We ran DFT (r2SCAN) on silver arsenide (I4/mmm, no. 139) and found that its shortest Ag–Ag bond length is 2.93 Å and its shortest Ag–As bond length is 2.93 Å.
We ran DFT (r2SCAN) on Ac₂MgSiN₄ (P3₁21, no. 152) and found that its ΔHf is -1.4 eV per atom.
When ThIBr (P2₁/m, no. 11) is calculated with r²SCAN+rVV10, the cohesion energy is 4.53 eV per atom and the crystallographic density Dx is 7.36 g/cm³.
When wolframite-type scandium niobate (P2/c, no. 13) is calculated with DFT (r2SCAN), the calculated bandgap energy is 4.0 eV. When ScNbO4 (P2/c) is measured, the band gap is 4.8 eV (monoclinic wolframite-type, powder, UV-vis diffuse reflectance).
When Ca₆S₅ (C2/m, no. 12) is calculated with r²SCAN+rVV10 and r²SCAN, the ν of the strongest IR band is 243 1/cm, the integrated intensity of the strongest infrared absorption band is 1184 km/mol, the total integrated IR intensity is 5144 km/mol and the highest polar LO phonon frequency is 325 1/cm.
When AlGaAs₂(100) [zincblende (110)] covered by AlAs(110) is calculated with r²SCAN+rVV10 with HSE06 band edges, the valence band offset Ev(AlAs) − Ev(AlGaAs₂) is -0.309 eV and the conduction band offset Ec(AlAs) − Ec(AlGaAs₂) is -0.0788 eV.
We ran r²SCAN+SOC on HgCd2S3 (Cmc21) (remark: The undoped crystal's own electrons and holes change the coefficient by 10 μV/K or more up to 10¹⁸ per cm³ at 900 K, and the second set's often at heavier doping and lower temperature too. Those values hang on the gap, and on giving electrons and holes the same relaxation time. r2SCAN usually makes a gap too narrow. HSE06 gives these bands a gap of 1.60 eV) and found that its undoped electrical conductivity over relaxation time at 600 K is 0.00025 ×10¹⁸ per Ω m s and its undoped electrical conductivity over relaxation time at 900 K is 0.013 ×10¹⁸ per Ω m s.
When Li₄Nb₃V₃Sb₂O₁₆ (Cm, no. 8) is calculated with r²SCAN+U, the b-axis hole mass mh,b is 3.5 mₑ and the mh* along a is 39 mₑ.
When the (101̄0) facet of Zr₃Co₂CuAl₃ (P6̄2m, no. 189) (outermost layer half a plane of ZrCuAl, subsurface Al) is calculated with DFT (r2SCAN), the electron work function is 4.1 eV.
When La₂NiTiO₆ (P2₁/c, no. 14) (at 600 kelvin) is calculated with r²SCAN+U, the frequency ω at which the normalized cumulative κL reaches 50% is 53 1/cm and the frequency ω at which the normalized cumulative κL reaches 90% is 196 1/cm.
When Sc₂CoNiZn₂ (Pmma, no. 51) is calculated with DFT (PBEsol), the ΔHf is -0.4 eV per atom.
We ran r²SCAN+U on NiTcF₆ (R3̄, no. 148) and found that its average Bader charge of Ni is 1.55 e, its average Bader charge of Tc is 2.46 e and its average Bader charge of F is -0.67 e.
We ran r²SCAN+rVV10 on Y₃C₂ (Fddd, no. 70) and found that its elastic shear modulus is 59 GPa and its tensile modulus is 144 GPa.
When AgAuSe (Cmcm, no. 63) is calculated with DFT (r2SCAN) (remark: without LO-TO splitting), the highest optical phonon frequency at Γ is 228 1/cm.
When Y₂BeO₄ (Pnma, no. 62) is calculated with DFT (r2SCAN), the elastic shear modulus is 64 GPa and the tensile modulus is 163 GPa.
When C12H9GdN2O8 (Cc) is calculated with r²SCAN+rVV10, the spin splitting between the valence band edges is 0.00 eV and the opposite-spin CBM relative to the overall CBM is 0.01 eV.